DFT results

[DFT-r2SCAN] GdAlO3 perovskite: formation energy = -3.6 eV atom⁻¹; vs lab value: formation enthalpy = -1785 kJ/mol (perovskite, 298 K)
[DFT-r2SCAN] YAg4Si2 (space group Cmmm): Y 4d orbital occupancy per atom = 2.2, band center ε_4d − EF of occupied Y states = -2.70 eV, Ag 4d orbital occupancy per atom = 9.8, band center ε_4d − EF of occupied Ag states = -5.27 eV, Si 3p orbital occupancy per atom = 3.2, band center ε_3p − EF of occupied Si states = -3.64 eV
[DFT-r2SCAN] VPt6Ag (space group P4/mmm): asymmetry parameter η of the V EFG tensor = 0.00, electric field gradient Vzz at Ag = 3.06 ×10²¹ V/m², asymmetry parameter η of the Ag EFG tensor = 0.00
[DFT-r2SCAN] Al6ON3 (space group P3m1): crystal density = 3.09 g/cm³, energy relative to competing phases = 98 meV/atom, cohesive energy = 5.31 eV atom⁻¹, total DOS at the Fermi energy = 0.13 per eV per atom
[DFT-r2SCAN] orthorhombic ZnSnN2 (space group Pna21): elastic tensor component C44 = 62.1 GPa, elastic tensor component C55 = 59.4 GPa, elastic tensor component C66 = 69.9 GPa
[DFT-r2SCAN] PaTc2Al (space group P4/mmm): formation energy = -0.4 eV atom⁻¹
[DFT-r2SCAN] ScPtAu2 (space group P4mm): worst-axis ρ0λ = 21.0 ×10⁻¹⁶ Ω m²
[DFT-r2SCAN] PtPd2Ge4 (space group R-3m): mean atomic volume = 18 Å^3/atom
[DFT-r2SCAN] In4Al3As7 (space group Imm2), neutral v_In (site 1 of 2), 28-atom cell, from the pure elements: ΔEf = 4.0 eV
[DFT-r2SCAN] Ba2Cu(AsO4)2 (space group P-1): K0 = 58 GPa
[r²SCAN+rVV10] P6/mmm VB2(10-11) with an I4/mmm VNi3(112) overlayer: interfacial work of separation = 4.34 J m⁻², shortest nearest-neighbour distance across the interface = 1.95 Å, contact potential = 0.47 eV
[DFT (LDA)] TaNi (space group Pm-3m), on the lattice of TaCu: magnetic moment per atom = 0.0 Bohr magnetons per atom
[DFT-r2SCAN] BaPd2Ge3 (space group Cmcm): mean atomic volume = 22 Å^3/atom
[DFT-r2SCAN] Ac2MgTiS6 (space group C2/m): electron effective mass along b = 0.72 m₀, electron effective mass in a direction tilted 8 degrees from the c axis = 1.1 m₀, me* at 8° from the (100) plane normal = 6.0 m₀
[MACE-MPA-0 (a learned potential that was trained on PBE), at its own relaxed structure and not DFT's] skutterudite CoP3: mean atomic volume = 15 Å^3/atom; vs lab value: volume = 14.33 Å³/atom (diffraction)
[DFT-r2SCAN] CaPd6Ag6 (space group Immm): interband ε2 at 3 eV = 10, interband ε2 at 5 eV = 4.5
[DFT-r2SCAN] Ca2Pt2O7 (space group Fd-3m): Curie point Tc = 117 K, MFA critical temperature Tc = 200 K, Curie–Weiss temperature = 200 K, total magnon bandwidth W_mag = 176 meV
[SevenNet-l3i5 (machine-learned potential)] BaPd2Si (space group R-3m): mean atomic volume = 24 Å^3/atom
[DFT-r2SCAN] AlTaO4 (space group I41md): longitudinal piezoelectric e constant maximised over direction = 1.05 C m⁻², effective d33 along the optimum direction = 2.5 pC/N, highest piezoelectric d constant for shear deformation = 4.6 pC/N, magnitude of dh = 1.2 pC/N, effective g33 along the optimum direction = 15.1 mV m/N, largest squared electromechanical coupling coefficient for thickness vibration = 1.3 %
[DFT-PBEsol] V2CuSi (space group P4/mmm), on the lattice of V2CuAl: ρ × λ parallel to the c axis = 14.81 10⁻¹⁶ Ω m²
[r²SCAN+rVV10] Rb4Ce3CrS8 (space group R-3m): magnetic moment per atom = 0.4 Bohr magnetons per atom
[r²SCAN+rVV10] Tl3La2BiSe6 (space group C2/m): mean Tl Bader volume = 31.6 Å^3, mean La Bader volume = 22.3 Å^3, mean Bi Bader volume = 24.2 Å^3, mean Se Bader volume = 34.7 Å^3
[r²SCAN+rVV10] CsCu2Sc3Se6 (space group C2/m): interfacial adhesion work W_adh with Ag(001) at the r²SCAN+rVV10 level = 0.53 J m⁻²
[r²SCAN+U] Ag2PbPuCl8 (space group P-1): distance between the nearest silver and chlorine atoms = 2.60 Å, distance between the nearest plutonium and chlorine atoms = 2.63 Å, distance between the nearest lead and chlorine atoms = 2.79 Å
[DFT-r2SCAN] Ra3In2MoO9 (space group P-3m1): O 2p orbital occupancy per atom = 5.1, mean energy of the filled oxygen 2p states measured from the valence band edge = -2.13 eV
[DFT-r2SCAN] Hf6ON (space group R-3): formation energy = -1.3 eV atom⁻¹
[r²SCAN+rVV10] Fm-3m CaS(100) with a Pm-3m RbHgF3(100) overlayer: interfacial work of separation = 1.40 J m⁻², shortest nearest-neighbour distance across the interface = 2.15 Å, interface dipole = 0.266 eV
[r²SCAN+U] Sc2HfVO6 (space group R3): elastic tensor component C11 = 303 GPa, elastic tensor component C12 = 154 GPa, elastic tensor component C13 = 121 GPa, elastic tensor component C33 = 252 GPa, elastic tensor component C44 = 87.0 GPa, elastic tensor component C14 = 0.8 GPa
[r²SCAN+rVV10] C12H8Hg2I4N6 (space group P-1): elastic tensor component C45 = -1.0 GPa, elastic tensor component C46 = 2.6 GPa, elastic tensor component C56 = -0.5 GPa
[PBEsol+DMFT at 600 K with a fixed double counting, paramagnetic] TaCo6Ga (space group Fm-3m), double counting: fixed, bands: pbesol, kelvin: 600: Eg (DMFT, paramagnetic) = 0.0 eV, DMFT mass renormalization = 1.92, γ per formula unit (DMFT) = 66.1 mJ/(mol K²), largest long-lived local moment along one axis in paramagnetic DMFT = 0.50 Bohr magnetons, largest DMFT instantaneous on-site magnetic moment (z component) = 1.50 Bohr magnetons
[r²SCAN with spin–orbit coupling] Ti3VGa2 (space group P-3m1): orbital magnetic moment of vanadium with spins along c = -0.017 Bohr magnetons, μ_orb of V (spins ∥ a) = -0.017 Bohr magnetons
[MACE-MPA-0 (machine-learned potential)] Ba2NbMoO6 (space group Fm-3m) (remark: not the ground state; without LO-TO splitting): maximum zone-center phonon frequency (no LO-TO splitting) = 779 cm⁻¹